Table 5. First ionization potential of some elements
Element	IE (kJ/mol)
K	419
Ca	590